Chromium
Ionization energy: 653 kJ/mol

Lanthanum
Ionization energy: 538 kJ/mol

Arsenic
Ionization energy: 944 kJ/mol

Cf
Ionization energy: 606 kJ/mol